{"compound": "BaZrF6", "space_group": "Cmme", "method": "DFT-PBE", "volume [Å³/atom]": 15.5, "experimental value": "volume 15.02 Å³/atom (293 K, diffraction)"}
{"compound": "RaHfS₃", "space_group": "P6₃/mmc", "method": "r²SCAN with independent particles and HSE06's gap, where absorption reaches 1 per μm", "photon energy at which absorption reaches 1 per μm [eV]": 1.20}
{"compound": "Sr2In", "space_group": "P63/mmc", "method": "DFT (r2SCAN)", "largest atomic moment [μB]": 0.17, "magnetisation [T]": 0.08, "size of the spin polarisation at Fermi level [%]": 28, "lead of parallel spins over the best other order [meV per magnetic atom]": 9}
{"compound": "SbInNi₂O₆", "space_group": "R3", "system": "+3% (0001) biaxial strain, out-of-plane dimension fixed", "method": "HSE03", "calculated smallest direct gap [eV]": 2.288, "largest spin moment on one atom [μB]": 1.704, "experimental value": "unstrained SbInNi2O6 (trigonal corundum-related Ni3TeO6 type, R3): ordered moment 1.89 μB (for Ni, 1.7 K, neutron powder diffraction)"}
{"compound": "KZn2ReN4", "space_group": "I-42m", "method": "DFT (r2SCAN)", "net magnetic moment [μB/atom]": 0.00}
{"compound": "ZnGeSbP", "space_group": "P222₁", "method": "r²SCAN+rVV10", "density-of-states mass of the electrons [mₑ]": 0.78, "electron mass in the lightest direction [mₑ]": 0.25, "electron mass in the heaviest direction [mₑ]": 0.34, "electrons' distance to the next band at their edge [eV]": 0.01, "density-of-states mass of the holes [mₑ]": 0.74, "hole mass in the lightest direction [mₑ]": 0.32}
{"compound": "VRe₂Ga", "space_group": "P4/mmm", "system": "spin-restricted", "method": "DFT (r2SCAN)", "shear modulus [GPa]": 105, "Young's modulus [GPa]": 279}
{"compound": "ZrGeSi", "space_group": "Cmcm", "method": "DFT (r2SCAN)", "formation energy [eV/atom]": -0.65}
{"compound": "AgTcO₄", "space_group": "I4₁/a", "method": "DFT (LDA)", "lattice constant a [Å]": 5.137, "lattice constant c [Å]": 11.06, "experimental value": "a = 5.319, c = 11.875 Å (scheelite, X-ray diffraction)"}
{"compound": "Ge", "space_group": "P43212", "system": "(001) surface, 5.3 Å film, hydrogen-capped", "method": "HSE06@PBE", "calculated smallest direct gap [eV]": 2.581}
{"compound": "La2ZrS5", "space_group": "Pbam", "method": "DFT (r2SCAN)", "density [g/cm³]": 4.79, "energy above competing phases [meV/atom]": 38, "cohesive energy [eV/atom]": 5.80, "experimental value": "La2ZrS5 (Pnma): density 5.05 g/cm³"}
{"compound": "Tl₂InBr₂Cl", "space_group": "P-3m1", "method": "r²SCAN+rVV10", "formation energy [eV/atom]": -0.95}
{"compound": "Cs₂Ge₂S₅", "space_group": "C2/c", "method": "r²SCAN+rVV10", "net magnetic moment [μB/atom]": 0.00}
{"compound": "InSeBr", "space_group": "R3m", "method": "DFT (r2SCAN)", "mean electron effective mass [m_e]": 0.43}
{"compound": "beta-LiAl", "system": "5 GPa", "method": "DFT-PBEsol", "electron-phonon coupling constant λ": 0.250, "electrons' mean free path at 300 K [nm]": 13.88}
{"compound": "bcc Fe", "space_group": "Im-3m", "system": "(001) surface, 5.6 Å film", "method": "DFT-PBEsol", "distance between the film's outermost nuclei [Å]": 4.211}
{"compound": "Ta4VN5", "space_group": "P-6m2", "method": "DFT (r2SCAN)", "formation energy [eV/atom]": -1.31}
{"compound": "NaPd2", "space_group": "Fd-3m", "method": "DFT-PBEsol", "phonon-limited resistivity at 300 K [μΩ cm]": 9.7}
{"compound": "K₂TcO₄", "space_group": "I4/mmm", "system": "double counting: following, kelvin: 600", "method": "PBEsol+DMFT at 600 K", "magnetic ions' share of the states at the poorer edge of the gap by DMFT, taken as 0 if there is no gap or a wide band sets it [%]": 0.0}
{"compound": "InGa(BO₃)₂", "space_group": "R-3", "method": "DFT (r2SCAN)", "electronic permittivity by r2SCAN": 3.44}
{"compound": "PbSb2O6", "space_group": "P-31m", "system": "at 6 GPa", "method": "DFT-PBEsol", "calculated band gap [eV]": 1.79, "experimental value": "PbSb2O6 (P-31m): optical gap 3.54 eV (taking the edge as indirect, at an unstated temperature, by diffuse reflectance, on a powder)"}
{"compound": "RbTlI3Br", "space_group": "I4mm", "method": "DFT (r2SCAN)", "density [g/cm³]": 4.59, "energy above competing phases [meV/atom]": 33, "cohesive energy [eV/atom]": 2.22}
{"compound": "Y₃Ni₂Ge₃Si", "space_group": "Fdd2", "method": "DFT (r2SCAN)", "density [g/cm³]": 6.11, "energy above competing phases [meV/atom]": 53, "cohesive energy [eV/atom]": 5.04, "states at Fermi level [per eV per atom]": 0.60}
{"compound": "NaNbO₃", "space_group": "R3c", "method": "hybrid DFT (HSE06)", "volume [Å³/atom]": 11.9, "experimental value": "volume 11.93 Å³/atom (84 K, diffraction)"}
{"compound": "Ca₂CoAlO₅", "space_group": "P1", "method": "r²SCAN+U", "formation energy [eV/atom]": -2.76}
{"compound": "TaTi₂C₃", "space_group": "P-3m1", "method": "DFT-PBEsol", "volume [Å³/atom]": 10.3}
{"compound": "TiHfO₄", "space_group": "Cmmm", "system": "-1.6% (001) biaxial strain", "method": "hybrid DFT (HSE06)", "calculated smallest direct gap [eV]": 3.964}
{"compound": "Sr₃Mo₂O₅I₂", "space_group": "I4/mmm", "method": "DFT (r2SCAN)", "net magnetic moment [μB/atom]": 0.00}
{"compound": "LiCu₃SiS₄", "space_group": "Pnma", "method": "r²SCAN+rVV10", "energy above competing phases [meV/atom]": 47}
{"compound": "Zr₃Zn", "space_group": "P4/mmm", "method": "DFT (r2SCAN)", "net magnetic moment [μB/atom]": 0.00}
{"compound": "CaMg₂Bi₂", "space_group": "P-3m1", "method": "DFT-PBE", "mean electron effective mass [m_e]": 0.04}
{"compound": "SrCaCoN₂", "space_group": "C2/m", "method": "DFT (r2SCAN)", "calculated least direct gap [eV]": 0.57}